Computed values

| Crystal | Space group | System | observed | Functional | Remark | Result |
|---|---|---|---|---|---|---|
| YMgCCl | P-3m1 | - | - | HSE06+D3 | - | volume 17.8 Å³ per atom |
| ThIrAl | P-62m | - | - | PBEsol | - | resistivity at 300 K 41.1 μΩ cm |
| YSc2InN4 | Cmmm, orthorhombic | - | - | PET-OMAD-S+D3(BJ) (machine-learned potential) | - | volume 12.0 Å³ per atom |
| CdSnSeTe | P3m1, trigonal | - | - | PBEsol | - | density of states within about 0.2 eV of the Fermi level 0.063 states/eV per atom |
| Cs6PtS2 | P-3m1, trigonal | - | - | r2SCAN+rVV10 | - | density 4.49 g/cm³; energy above competing phases 21 meV/atom; cohesive energy 2.75 eV/atom |
| MgSnI4 | P3m1, trigonal | - | - | r2SCAN+rVV10 | - | volume 37.0 Å³ per atom |
| Hf2TcIr | Fm-3m | - | - | r2SCAN | - | energy of formation -0.93 eV per atom |
| Yb7Pb3H2 | I4/mmm, tetragonal | - | - | r2SCAN | - | volume 25.1 Å³ per atom |
| SrSn2Bi2 | R-3m | - | - | r2SCAN | - | energy of formation -0.36 eV per atom |
| Cs2LiP | P6_3/mmc, hexagonal | - | - | G0W0 from r2SCAN | - | least direct gap by G0W0 from r2SCAN 1.05 eV; excess of the least direct gap over the band gap by G0W0 from r2SCAN 0.00 eV |
| NbVW2 | P2/m, monoclinic | P2/m ordering, 50% unlike pairs | - | PBE | - | volume 15.9 Å³ per atom |
| wurtzite SiC | - | - | SiC (phase not stated): shear modulus 181 GPa (sublimed, 3.157 g/cm3), Young's modulus 480 GPa (whisker) | PBEsol | - | shear modulus (Hill average) 184.7 GPa; Young's modulus (Hill average) 434.2 GPa; elastic constant C11 504.2 GPa; elastic constant C12 111.0 GPa; elastic constant C13 57.39 GPa |
| Er2NiSb2 | R3m, rhombohedral | - | - | r2SCAN | - | density 8.79 g/cm³; energy above competing phases 30 meV/atom; states at Fermi level 0.13 per eV per atom |
| cuprite (Cu2O) | - | (001)-plane biaxial strain: +1.5% | unstrained Cu2O (Pn-3m): band gap 2.2 eV (0 K) | HSE06 | - | calculated band gap 2.01 eV |
| CsAuBrCl2 | I4/mmm, tetragonal | - | - | HSE06 | - | calculated least direct gap 1.14 eV |
| Au | Fm-3m, cubic | +2% biaxial strain in (001), no Poisson relaxation | - | PW91 | - | resistivity times mean free path, ρλ (in the basal plane) 8.919 10⁻¹⁶ Ω m²; resistivity times mean free path, ρλ (along c) 8.962 10⁻¹⁶ Ω m²; energy relative to the unstrained cell 11.51 meV/atom; mean in-plane stress, positive in tension 4.859 GPa |
| B2 ScMg | Pm-3m | - | - | PET-MAD-S 1.6 (machine-learned potential) | - | shear modulus (Hill average) 32.03 GPa; Young's modulus (Hill average) 79.68 GPa; elastic constant C11 69.63 GPa; elastic constant C12 42.95 GPa; elastic constant C44 56.76 GPa; Poisson's ratio (Hill average) 0.244 |
| Zr2NbCu | P4/mmm, tetragonal | - | - | r2SCAN | - | volume 18.8 Å³ per atom |
| CaMgZr2N4 | R3m | - | - | DD-r2SCANH with spin-orbit coupling | - | calculated band gap 1.88 eV |
| tetragonal BaO2 | I4/mmm, tetragonal | +2.4% biaxial strain in (001), no Poisson relaxation | - | vdW-DF2 | - | energy relative to the unstrained cell 10.87 meV/atom; mean in-plane stress, positive in tension 3.744 GPa |
| Sr4Mn3O9 | Immm, orthorhombic | - | - | r2SCAN+U | - | density 5.30 g/cm³; energy above competing phases 40 meV/atom; states at Fermi level 0.06 per eV per atom |
| CsAg3S2 | C2/m, monoclinic | - | - | r2SCAN+rVV10 | - | density-of-states mass of the electrons 0.27 mₑ; electron mass in the lightest direction 0.28 mₑ; electron mass in the heaviest direction 0.31 mₑ; electrons' distance to the next band at their edge 1.31 eV; density-of-states mass of the holes 2.99 mₑ; hole mass in the lightest direction 0.34 mₑ |
| KSrRhH6 | F-43m, cubic | - | - | r2SCAN+rVV10 | - | calculated least direct gap 3.33 eV |
| AgBiTe2 | R-3m, rhombohedral | - | AgBiTe2 (P-3m1): volume 29.89 Å³/atom (diffraction) | PBEsol | - | volume 28.1 Å³ per atom |
| In3Se4 | R-3m, rhombohedral | - | - | r2SCAN+rVV10 | - | share of sunlight that a flat surface absorbs 62 %; plasmonic quality −ε1/ε2 at 633 nm 0.00; reflectance at 633 nm 25 % |
| cubic ZrC | - | (001)-plane biaxial strain: +0.75% | - | PBEsol | doubtful | Drude plasma energy (along c) 3.137 eV |
| chalcopyrite AgAlSe2 | - | - | - | r2SCAN with spin-orbit coupling | - | split-off energy of the valence edge in r2SCAN 0.192 eV; spin splitting at the valence edge in r2SCAN 30 meV; Rashba coefficient of the valence edge in r2SCAN 0.35 eV Å; share of the valence edge's spins on one axis in r2SCAN 50 %; overall share of the valence edge's spins on one axis in r2SCAN 50 % |
| WC-type TaN | - | +2.25% [1-100] uniaxial strain, lateral dimensions fixed | - | PBEsol | - | density of states within about 0.2 eV of the Fermi level 0.032 states/eV per atom; energy relative to the unstrained cell 10.76 meV/atom; uniaxial stress, positive in tension 14.18 GPa |
| antifluorite Li2Te | - | uniaxial strain ε = +1.2% along [111] | - | PBEsol | - | calculated smallest direct gap 3.072 eV |
| Lu3BO6 | P-62m | - | - | PBE0 | - | calculated least direct gap 5.76 eV; density 8.47 g/cm³; energy above competing phases 60 meV/atom |
| Sc4Se3Te3 | P2/m | sheet, 1 layer | - | MACE-MPA-0+D3(BJ) (machine-learned potential) | - | cleavage energy 0.40 J/m² |
| NaLi(BF4)2 | P-4 | - | - | r2SCAN+rVV10 | - | density 1.83 g/cm³; energy above competing phases 65 meV/atom; cohesive energy 5.01 eV/atom |